Simulation summary

formula; space group; case; measured; functional; remark; result
amorphous Si-N-O (40 at.% N and 20 at.% O, balance Si); -; palladium substitutional on silicon (Pd_Si), site-averaged; -; HSE06; "this method missed its lab check in oxides; a learned potential made the glass; only 3 of 6 sites gave a value"; vertical transition level (0 → +1), depth below the conduction band minimum 5.02 eV
As2O5; P212121; electrons; -; HSE06 with spin–orbit coupling; -; "largest ratio of power factor to scattering time at 600 K 7.2 ×10¹⁰ W/(m K² s); largest ratio of power factor to scattering time at 900 K 13 ×10¹⁰ W/(m K² s)"
Ba4Ni3C5 (barium nickel carbide); C2/m, monoclinic; -; -; r2SCAN; -; "absorptive part of the interband relative permittivity at 0.5 eV 20; absorptive part of the interband relative permittivity at 0.75 eV 20; absorptive part of the interband relative permittivity at 1 eV 12; absorptive part of the interband relative permittivity at 1.25 eV 8.2; absorptive part of the interband relative permittivity at 1.5 eV 8.8; absorptive part of the interband relative permittivity at 2 eV 9.8"
Sc4AlN3 (scandium aluminum nitride); P63/mmc, hexagonal; silicon substitutional on aluminum (Si_Al), dopant: Si, 16.7%; -; HSE06; -; N(E) within ~0.4 eV of E_F 0.183 states/eV per atom
SrCuSi3 (strontium copper silicide); I4mm, tetragonal; -; -; r2SCAN; -; "plasma energy 5.34 eV; root-mean-square Fermi velocity 10.3 ×10⁵ m/s; bulk resistivity × electron mean free path 19.6 ×10⁻¹⁶ Ω m²; minimum plasma energy ħω_p 2.27 eV; largest intraband plasma frequency 6.34 eV; ρ × λ (best axis) 14.4 ×10⁻¹⁶ Ω m²"
Cr(100)/Si(100) junction; -; -; -; r2SCAN+rVV10; -; "shortest interfacial contact distance 2.33 Å; dipole potential step across the interface -0.92 eV"
amorphous Co0.83Zr0.17; -; -; -; r2SCAN; a learned potential made the glass; material density 8.39 g/cm3
Cd2Sn2As3P; C2, monoclinic; (100) face, terminated by a half layer of As over CdSn; -; r2SCAN+rVV10; -; scalar surface stress ½ Tr f (positive if tensile) 1.1 N/m
RbCdClBr2; P21/m, monoclinic; -; -; r2SCAN+D3(BJ)-ATM; -; "min. optical phonon freq. at Γ (imag. as negative) 40.02 cm^-1; mean high-frequency relative permittivity 3.084; n_∞ (orientational average) 1.756"
Y4ZrN5; I4/m; -; -; r2SCAN; -; median phonon energy weighted by contribution to the resistivity at 77 K 17 meV
intermetallic Zr2TaCu6; P6/mmm, hexagonal; -; -; r2SCAN; -; "zirconium 4d density of states at the Fermi energy per eV per zirconium atom 0.81; tantalum 5d density of states at the Fermi energy per eV per tantalum atom 0.81; copper 3d density of states at the Fermi energy per eV per copper atom 0.076"
Bi2O2Se; C2/c, monoclinic; -; Bi2O2Se (I4/mmm): electron mass = 0.13 m_e (in the basal plane, Shubnikov-de Haas oscillations); r2SCAN+rVV10; -; "m_e* at 11° from c 0.20 m0; electron effective mass at 11° from the normal to the bc plane 0.32 m0; electron effective mass along [010] 0.60 m0"